Calculated properties

At the GGA-PBE level, orthorhombic LaBO$_{3}$ (lanthanum borate) (space group P2$_{1}$2$_{1}$2$_{1}$, orthorhombic) shows an atomic volume of 12 Å3/atom. When LaBO3 (Pnma) is measured, the volume is 12.39 Å³/atom (296 K, diffraction).

According to r²SCAN+rVV10, cubic Mg$_{3}$PN (space group Pm-3m, cubic) has a magnetic moment per atom of 0.0 μ_B/atom.

According to r²SCAN, cubic YbF$_{2}$ (ytterbium(II) fluoride) (space group Fm-3m, cubic) has an E$_{f}$ of -4.0 eV/atom. When it is measured, the formation enthalpy is -1184 kJ/mol (298 K).

At the PBEsol+SOC level, cubic YP (yttrium phosphide) (space group Fm-3m, cubic) shows a DOS near E$_{F}$ (about ±0.2 eV) of 0.113 states/eV per atom.

According to a fit to the RPA's screening (on r²SCAN's bands), monoclinic CsAlS$_{2}$ (cesium aluminum sulfide) (space group C2/c, monoclinic) has a range-separation parameter of the model dielectric function of 1.19 Å⁻¹.

At the GGA-PBE level, triclinic Cs$_{7}$Li$_{2}$(PO$_{4}$)$_{2}$ (space group P-1, triclinic) shows a magnetic moment per atom of 0.0 μ_B/atom.

At the GGA-PBE level, B2 NiGa (space group Pm-3m, cubic) shows a DOS near E$_{F}$ (about ±0.2 eV) of 0.446 states/eV per atom and a mean Fermi velocity ⟨v$_{F}$⟩ of 6.848 10⁵ m/s.

At the r²SCAN level, neutral antisite hafnium on the tantalum sublattice (HfTa) in tetragonal HfTaC$_{2}$ (hafnium tantalum carbide) (space group P4/mmm, tetragonal) (32-site supercell, all Δμ = 0 relative to the elemental phases) shows a formation energy E$_{f}$ of -1.0 eV.

At the PET-OMAD-S+D3(BJ) (machine-learned potential) level, a sheet of rhombohedral InTe (indium monotelluride) (space group R3m, rhombohedral) (3L) shows a cleavage energy of 0.5 J/m^2.

At the GGA-PBEsol level, hexagonal TiZr$_{2}$NbN$_{4}$ (titanium zirconium niobium nitride) (space group P-6m2, hexagonal) (cell parameters taken from HfZr$_{2}$NbN$_{4}$) shows a DOS near E$_{F}$ (about ±0.2 eV) of 0.429 states/eV per atom.

According to r²SCAN, cubic IrSbTe (space group P2$_{1}$3, cubic) has a magnetic moment per atom of 0.0 μ_B/atom.

According to GGA-PBEsol, Heusler LuPd2In (space group Fm-3m) has a ρ$_{calc}$ of 11.51 g/cm3, a ⟨d$_{NN}$⟩ of 2.866 angstrom, a lattice parameter a of 6.619 angstrom and an average In-site bond length (8 nearest neighbors) of 2.866 angstrom. Experimentally, it has a = 6.635 Å (powder X-ray diffraction).

At the r²SCAN level, hexagonal Hf$_{6}$FeIn$_{2}$ intermetallic (space group P-62m, hexagonal) shows a magnetic moment per atom of 0.0 μ_B/atom.

At the r²SCAN level, hexagonal LuBeGa intermetallic (space group P6$_{3}$/mmc, hexagonal) shows an atomic volume of 17 Å3/atom.

According to GGA-PBE, rhombohedral MgZnZr$_{2}$O$_{6}$ (magnesium zinc zirconium oxide) (space group R3, rhombohedral) (remark: doubtful) has a cell length c of 14.47 angstrom.

According to PBE0, Lu3BO6 (space group Cmc21) has a calculated band-gap energy of 7.0 eV.

According to r²SCAN, tetragonal CaCl$_{2}$F$_{8}$ (space group P4/mcc, tetragonal) has an atomic volume of 16 Å3/atom.

According to GGA-PBEsol, rhombohedral W$_{4}$Ti intermetallic (space group R-3m, rhombohedral) has a stiffness matrix element C33 of 410.0 GPa, a stiffness matrix element C44 of 130.1 GPa, a direction-averaged ω$_{p}$ of 5.637 eV, an unscreened plasma energy in the basal plane of 5.938 eV, a bare c-axis plasma frequency ω$_{p}$,c of 4.979 eV and a direction-averaged resistivity scaling figure of merit (ρ$_{0λ}$) of 11.31 10⁻¹⁶ Ω m².

According to HSE, monoclinic NO$_{2}$Cl (nitryl chloride) (space group P2$_{1}$, monoclinic) has a calculated band-gap energy of 4.8 eV.

At the r²SCAN, harmonic level, orthorhombic ScNiSi$_{3}$ (scandium nickel silicide) (space group Cmmm, orthorhombic) (element: Ni) shows a min. optical phonon freq. at Γ (DFT-r2SCAN, neg. if imag.) of 102 cm⁻¹, a r2SCAN wavenumber of the highest optical mode at Γ excluding the non-analytical term of 494 cm⁻¹, a minimum r2SCAN phonon frequency at cell-doubling zone-boundary points (negative if imaginary) of 58 cm⁻¹, a r²SCAN minimum phonon frequency (negative if imaginary, otherwise set to 0) of 0 cm⁻¹, a phonon cutoff frequency from r2SCAN of 494 cm⁻¹ and an average phonon frequency (r2SCAN) of 269 cm⁻¹.

According to GGA-PBEsol, SrMg2N2 (space group P-3m1) has a lattice parameter a of 3.605 angstrom, a cell length c of 6.319 angstrom, a ρ$_{calc}$ of 3.834 g/cm3, a ⟨d$_{NN}$⟩ of 2.271 angstrom, a shortest Mg–neighbor distance in the first coordination shell of 2.158 angstrom and a longest Mg bond length in the first coordination shell of 2.241 angstrom. As measured, SrMg2N2 (P-3m1) has a = 3.622, c = 6.359 Å.

At the r²SCAN+rVV10 level, trigonal Ba$_{2}$N (dibarium nitride) (space group P-3m1, trigonal) shows a ρ$_{calc}$ of 4.62 g/cm3, an energy of cohesion of 3.72 eV/atom and a density of states at the Fermi level of 0.60 per eV per atom.

At the HSE06@PBE level, trigonal AlBPSb (space group P3m1, trigonal) (cell parameters taken from GaBPSb) shows a calculated band-gap energy of 1.3 eV.

At the r²SCAN level, trigonal Sr$_{2}$Be$_{3}$O$_{5}$ (strontium beryllium oxide) (space group P321, trigonal) shows a magnetic moment per atom of 0.0 μ_B/atom.